Simulation summary

NaSO2 in P2/c
functional: r²SCAN
heat of formation: -1.5 eV atom⁻¹
experimental value: formation enthalpy -1232 kJ/mol for Na2S2O4, or -1.596 eV/atom (298.15 K, evaluated thermochemical data)

PtPdFe₃ in #107
functional: r²SCAN
calculated VBM–CBM gap: 0.0 eV

LaNiAl₄Ge₂ in #166
functional: PBEsol
elastic tensor component C33: 163.1 GPa
elastic tensor component C44: 51.98 GPa
Poisson's ratio from the Hill-averaged bulk and shear moduli: 0.249
v_L (polycrystal): 5.756 km/s
isotropic aggregate V_S: 3.325 km/s
Debye temperature from elastic constants: 410.7 K

BaMg₂P₂ in #164
functional: r2SCAN+SOC
thermoelectric power of the undoped crystal at 900 K: -258 μV/K

Li₄P₂O₈·4H₂O(100) in #14, H termination above LiO
functional: r²SCAN
mean in-plane tensile surface stress: 0.7 N/m

BaBeS₂ in #122
functional: HSEsol
calculated minimum direct energy gap: 2.85 eV
ρ: 4.13 g/cm3
formation energy with respect to competing phases: 125 meV per atom

La4Pb3 in I-43d
functional: r²SCAN
occupation n_5d per La atom: 2.0
occupied La 5d band center relative to the Fermi level: -1.72 eV
occupation n_4f per La atom: 0.1
occupied La 4f band center relative to the Fermi level: -1.12 eV
occupation n_6s per Pb atom: 1.5
occupied Pb 6s band center relative to the Fermi level: -8.34 eV

Dy₂Pd₂Ge₃ in #63
functional: r²SCAN
bulk modulus B: 114 GPa

Ru₁₀CuPd in #187
functional: MACE-MPA-0 (machine-learned potential)
bulk modulus B: 290 GPa

SrPdAl2 in Cmcm
functional: r²SCAN
shear modulus: 34.6 GPa
tensile modulus: 86.3 GPa
Poisson's ratio (μ): 0.25
ρ: 4.57 g/cm3
K: 54.2 GPa
A_U: 0.66

VNi₉In₂(112) in #123
functional: r²SCAN
surface energy γ: 1.8 J/m2

Au₄AgCu₂Sn₅ in #156, neutral Sn vacancy (site 2 of 5), supercell of 36 atoms
functional: r2SCAN+D3(BJ)
N(E) within ~0.4 eV of E_F: 0.358 states/eV per atom

niobium diarsenide (001) grown on Ga₂AsP(100) [zincblende (110)]
functional: r2SCAN+rVV10
remark: this method failed a lab check: work of separation
work of interfacial separation: 1.95 J/m2

Y₃Pd₂Au₃ in #189
functional: r²SCAN
ε_2 at 0.5 eV excluding the intraband (Drude) term: 100
ε_2 at 0.75 eV excluding the intraband (Drude) term: 37
ε_2 at 1 eV excluding the intraband (Drude) term: 28
ε_2 at 1.25 eV excluding the intraband (Drude) term: 23
ε_2 at 1.5 eV excluding the intraband (Drude) term: 16
ε_2 at 2 eV excluding the intraband (Drude) term: 10

C₂₆H₄₀P₂ in #2
functional: r2SCAN+rVV10
pressure derivative of the band gap: -53.3 meV/GPa
calculated change in band gap per unit volumetric strain: 0.57 eV
calculated direct-gap volume deformation potential a_V: 0.55 eV
K: 10.7 GPa

LiVO2(TeO3) in P212121
functional: r²SCAN
shear modulus: 29.8 GPa
tensile modulus: 71.5 GPa
Poisson's ratio (μ): 0.20
ρ: 4.31 g/cm3
K: 38.9 GPa
A_U: 0.33

Y₄As₃Te in #47
functional: r2SCAN+rVV10
average partial charge on yttrium by Bader partitioning: 1.78 e
average partial charge on arsenic by Bader partitioning: -1.90 e
average partial charge on tellurium by Bader partitioning: -1.44 e

PtGe₆₄(022̄1) in #166
functional: PBEsol
surface energy γ: 0.9 J/m2

Rb4MnPu3S8 in R-3m
functional: r2SCAN+rVV10
heat of formation: -1.7 eV atom⁻¹

ErSCl in Pmmn
functional: GW (G0W0 from r2SCAN)
remark: 4f levels left out
calculated minimum direct energy gap: 4.83 eV
Z_VBM: 0.79
QP renormalization factor Z_CBM: 0.82

Rb₂LuGaBr₆ in #148
functional: LDA
V/N: 32 Å^3/atom

BeAlAsTe in #156
functional: r²SCAN
shear modulus: 42 GPa
tensile modulus: 104 GPa

Mg₄SnGeO₈ in #216
functional: RS-DDH
calculated direct band gap: 5.615 eV

HfTiO4 in P-1, O 1s core level
functional: HSE06
core-level binding energy referenced to the VBM: 526.34 eV

Ba₃CuZn₃ in #12
functional: r²SCAN
heat of formation: -0.1 eV atom⁻¹

CaAg₂Au₄Ge in #166
functional: r²SCAN
calcium electric field gradient (V_zz): 0.44 ×10²¹ V/m²
asymmetry parameter η of the Ca EFG tensor: 0.00
Ca quadrupolar coupling magnitude: 0.435 MHz
frequency of the uppermost Ca NQR line: 0.093 MHz
asymmetry parameter η of the Ag EFG tensor: 0.00

ScBi₂FeO₆ in #148
functional: r²SCAN
ρ: 7.749 g/cm3
average nearest-neighbor distance: 2.119 angstrom
cell length a: 5.662 angstrom
c: 14.23 angstrom
average nearest-neighbor distance at the 6-coordinate Sc site: 2.109 angstrom

ZrCu₂Ni₂Ga in #44, (001) in-plane biaxial strain of -0.5%
functional: vdW-DF
N(E) within ~0.2 eV of E_F: 0.720 states/eV per atom

Y₄Zr₃O₁₂ in #2, interstitial Zr
functional: r2SCAN with HSE06 band edges
number of singly occupied orbitals in the +4 charge state: 0.00
number of singly occupied orbitals in the +3 charge state: 1
number of singly occupied orbitals in the +2 charge state: 0.00
number of singly occupied orbitals in the +1 charge state: 1
number of singly occupied orbitals in the -1 charge state: 1

LaAgAs₂ in #42
functional: r²SCAN
L* (CIELAB colour): 72
CIE a*: 0.00
CIE 1976 b* coordinate: -3
chroma in the CIE L*a*b* colour space: 3

BaLaCoO₄ in #19
functional: r2SCAN+U
Co–O nearest-neighbor distance: 1.84 angstrom
La–O nearest-neighbor distance: 2.36 angstrom
Ba–O nearest-neighbor distance: 2.64 angstrom

Ag₄Sn₂Se₅ in #166, 119Sn Mössbauer spectroscopy
functional: r2SCAN+rVV10
Sn Mössbauer isomer shift with respect to CaSnO₃ or SnO₂: 3.47 mm/s
nuclear quadrupole splitting of Sn: -0.05 mm/s
tin electric field gradient (V_zz): 0.66 ×10²¹ V/m²
asymmetry parameter η of the Sn EFG tensor: 0.00